Simulation summary

Y$_{4}$Rh$_{3}$Ga (Pmm2, #25)
functional: r2SCAN
permittivity at 633 nm (ε1): -4.4
permittivity at 633 nm (ε2): 19

ScMg$_{3}$Zr$_{3}$ (P6$_{3}$/m, #176)
functional: r2SCAN
interband ε2 (3 eV): 15
interband ε2 (5 eV): 4.3

Ba$_{2}$Ir$_{3}$AgSn$_{4}$ (P$\bar{4}$m2, #115)
functional: r2SCAN
mean Bader charge (Ba): 1.29 e
mean Bader charge (Ir): -1.27 e
mean Bader charge (Ag): -0.33 e
mean Bader charge (Sn): 0.39 e

AgCu2AsTe4 (I-42m)
functional: r²SCAN+rVV10
states at Fermi level with spin-orbit coupling: 0.14 per eV per atom

Bi$_{2}$SbGaS$_{6}$ (R3m, #160), at 6 GPa
functional: HSE06+D3(BJ)
remark: doubtful: the gap is so narrow that the bands may be inverted
mean electron effective mass: 0.21 electron masses

A-type praseodymium(III) oxide (P$\bar{3}$m1, #164), holes in the valence band
functional: r²SCAN + SOC
highest power factor over relaxation time (300 K): 34 ×10¹⁰ W/(m K² s)
highest power factor over relaxation time (600 K): 55 ×10¹⁰ W/(m K² s)
highest power factor over relaxation time (900 K): 61 ×10¹⁰ W/(m K² s)

Nb$_{2}$OF$_{8}$ (P2/c, #13)
functional: r²SCAN+rVV10
nearest neighbours (Nb–O): 1.77 Å
nearest neighbours (Nb–F): 1.83 Å

RbSc$_{2}$Zr$_{6}$Ta$_{2}$O$_{2}$N$_{9}$ (P$\bar{3}$m1, #164)
functional: r2SCAN
volume: 12.1 Å³ per atom

MgCuP (10$\bar{1}$0) surface (P$\bar{6}$2m, #189), 10.9 Å film
functional: HSE06
remark: doubtful
calculated smallest direct gap: 0.325 eV

WMnNi$_{2}$ (I4/mmm, #139)
functional: r2SCAN
calculated band gap: 0.00 eV

Zr5Rh3 (P63/mcm)
functional: r2SCAN
volume: 19.2 Å³ per atom

Zr$_{4}$V$_{4}$Ni$_{3}$Ru (Amm2, #38)
functional: r²SCAN + SOC
spin magnetisation: 0.20 T

double perovskite Sr2AlTaO6 (Fm-3m)
functional: r2SCAN
formation energy: -3.38 eV per atom

TiTa$_{3}$ (Fm$\bar{3}$m, #225)
functional: r2SCAN
bulk modulus: 168 GPa

Zr2Au6Zn (C2/m)
functional: r2SCAN
states at the Fermi level per eV per atom of its element (Zr 4d): 0.82
states at the Fermi level per eV per atom of its element (Au 5d): 0.058
states at the Fermi level per eV per atom of its element (Zn 3d): 0.006

K$_{2}$TlPu$_{3}$O$_{12}$ (R$\bar{3}$m, #166)
functional: HSE06
calculated band gap: 2.11 eV

type-II clathrate Ge (Fd-3m), Ga on Ge's site, site 96g at 0.07 0.07 0.37, in the growth that favours it most
functional: r²SCAN with HSE06 band edges
formation energy with Fermi level at valence band top (charge 0): 0.99 eV
formation energy with Fermi level at valence band top (charge -1): 1.25 eV

TaOI$_{2}$ (C2/m, #12), missing O atom
functional: r²SCAN+rVV10 with HSE06 band edges
transition level above valence band (+2/+1): 0.81 eV
transition level below conduction band (+2/+1): 0.86 eV

rock salt potassium hydride
functional: WC
bulk modulus: 15 GPa
lab value: bulk modulus 15.6 GPa (powder, high-pressure X-ray diffraction)

BiSbTe$_{3}$ (R3m, #160), Bi-site Sn, in the growth that favours it most
functional: r²SCAN+rVV10 with HSE06 band edges
formation energy with Fermi level at valence band top (charge 0): 0.25 eV
formation energy with Fermi level at valence band top (charge -1): 0.26 eV

SrAg$_{2}$Au$_{3}$ (P6/mmm, #191)
functional: r2SCAN
shear modulus: 29.0 GPa
Young's modulus: 78.8 GPa
Poisson ratio: 0.36
density: 11.6 g/cm³
hydrostatic bulk modulus: 91.1 GPa
universal anisotropy index: 0.13

scheelite-type SrMoO4 (I41/a)
functional: r2SCAN
mean lattice thermal conductivity at 300 K: 3.620 W/(m K)
lattice thermal conductivity across the c axis at 300 K: 3.805 W/(m K)
lattice thermal conductivity along the c axis at 300 K: 3.252 W/(m K)
mean lattice thermal conductivity at 300 K with a single isotope of each element: 3.669 W/(m K)
lab value: thermal conductivity 4 W/(m K) (tetragonal, single crystal, along a, 300 K), thermal conductivity 4.2 W/(m K) (in the basal plane, 300 K), thermal conductivity 4.16 W/(m K) (along c, 295 K, quoted from Flournoy and Brixner 1965)

TaV$_{2}$/CdTe(001)
functional: r2SCAN
interface energy: 0.31 J/m²

Na$_{2}$CoCl$_{4}$ (sodium tetrachlorocobaltate) (Pnma, #62)
functional: HSE06
sizes of the largest moments within atomic spheres (Co): 2.60 μB

BiPtF$_{7}$ (P2$_{1}$/c, #14)
functional: r²SCAN shifted to the HSE06 gap + SOC
onset of direct absorption at 1 per μm: 3.90 eV
calculated onset above band gap: 0.15 eV
onset of direct absorption at 10 per μm: 4.58 eV
direct absorption at 589 nm: 0.00 per μm
efficiency of an ideal solar cell 0.5 μm thick by direct absorption: 0.1 %

Cm$_{3}$CoAl$_{3}$Ge$_{2}$ (P$\bar{6}$2m, #189)
functional: r2SCAN
interband ε2 (3 eV): 21
interband ε2 (5 eV): 10

PtGeSb (010) surface (P2$_{1}$/c, #14), 6.4 Å film
functional: HSE06
calculated band gap: 0.23 eV

chalcopyrite AgGaS2 (I-42d), F on S's site
functional: HSE06
transition level above valence band (+1/-1): 1.88 eV
transition level below conduction band (+1/-1): 0.37 eV

SrMgInZn (R3m, #160)
functional: r2SCAN
formation energy: -0.27 eV per atom

Ta$_{4}$W$_{3}$Fe (Pmmm, #47)
functional: r2SCAN
bulk modulus: 241 GPa

FeZn$_{2}$ (001) surface (Cmcm, #63), 12.6 Å film
functional: HSE06
work function: 4.61 eV

CsSmO2 (cesium samarium oxide) (P63/mmc, #194)
functional: r2SCAN
mean on site force constant (Cs): 61 N/m
mean on site force constant (Sm): 194 N/m
mean on site force constant (O): 105 N/m